Simulation summary

Within r²SCAN+rVV10, C10H16MoN6 in P-1 is found to have an energy above hull of 215 meV/atom, a cohesive energy of 4.59 eV/atom and a density of 1.89 g/cm³.

a film of orthorhombic PtGeSe (010) on orthorhombic BaCeO3 (010) was studied in r²SCAN+rVV10, where its work of separation equals 0.584 J/m², its shortest distance across equals 3.24 Å and its interface dipole equals 1.71 eV.

Within r2SCAN, SnSbF6 in Fm-3m is found to have a formation energy of -2.34 eV/atom.

Within r²SCAN+rVV10, C10H10F6N2Ti in Ibam is found to have a formation energy of -0.92 eV/atom.

a film of Re (0001) on N-ended tungsten carbide-structured TaN (0001) was studied in r²SCAN+rVV10, where its work of separation equals 4.50 J/m², its work of adhesion (at most twice the metal's surface energy) equals 4.50 J/m², its contact angle equals 66.1 degrees and its spacing equals 1.54 Å.

Na2Mg2SbAs in P4/nmm (2 + 2 superlattice) was studied in PBEsol, where its shear modulus (Hill average) equals 18.10 GPa, its Young's modulus (Hill average) equals 45.62 GPa, its elastic constant C11 equals 70.16 GPa, its elastic constant C12 equals 6.35 GPa, its elastic constant C13 equals 18.43 GPa and its elastic constant C33 equals 58.54 GPa.

Within HSE06 with spin–orbit coupling, the interface of Sn0.0625Ge0.9375 with ZnSe, coherently strained to (110)-oriented GaAs is found to have a hole barrier from the first layer into the second of 1.692 eV, a calculated first layer's gap of 0.483 eV and a calculated second layer's gap of 2.318 eV.

Li2MnS4Si in I-4 was studied in r2SCAN, where its distance to the next valence band of its spin equals 0.04 eV.

Within r²SCAN shifted to the HSE06 gap, K3NaOsO6 in R-3c is found to have a calculated onset above band gap of 0.09 eV, an onset of direct absorption at 10 per μm of 3.32 eV, a direct absorption at 589 nm of 0.00 per μm and an efficiency of an ideal solar cell 0.5 μm thick by direct absorption of 8.1 %.

Experiment gives O2Si (phase not stated) a density of 2.65 g/cm³ (crystalline). Experiment gives O2Si (quartz, P3121) a cohesive energy of 434 kcal/mol. O2Si in C2/m was studied in r2SCAN, where its density equals 1.68 g/cm³, its energy above competing phases equals 20 meV/atom and its cohesive energy equals 6.45 eV/atom.

Experimentally, unstrained Ti (P63/mmc) has a volume of 17.66 Å³/atom (diffraction). alpha-Ti in P63/mmc (-2% uniaxial strain along [0001]) was studied in HISS, where its volume equals 16.9 Å³/atom.

H2TeZr in R-3m was studied in TM (remark: doubtful: it includes the strain energy of another functional's geometry), where its formation energy equals -0.69 eV/atom.

Within r2SCAN, Sc3C4 in P4/mnc is found to have an electrons per atom (filled shells, Sc 3d) of 1.7, a band centre from the Fermi level (filled shells, Sc 3d) of -2.75 eV, an electrons per atom (filled shells, C 2p) of 3.3 and a band centre from the Fermi level (filled shells, C 2p) of -3.87 eV.

Within r²SCAN+rVV10, the (10-11) surface of BaSSeSr in R3m (terminated by half a layer of Se, with Ba beneath and, on the other side, terminated by half a layer of Se, with Sr beneath) is found to have a mean surface energy of 0.85 J/m², a filled surface states above valence top of 0.57 eV and a mean tensile surface stress averaged over directions of 0.1 N/m.

Within r²SCAN with HSE06 band edges, Ca-site Li in CaO5Se2 in Pbca (in the growth regime where the defect forms most readily) is found to have a formation energy with Fermi level at valence band top (charge +2) of 0.93 eV, a formation energy with Fermi level at valence band top (charge 0) of 1.63 eV and a formation energy with Fermi level at valence band top (charge -1) of 2.85 eV.

NiRu4V3 in I4/mmm was studied in r2SCAN, where its states at the Fermi level equals 0.69 per eV per atom.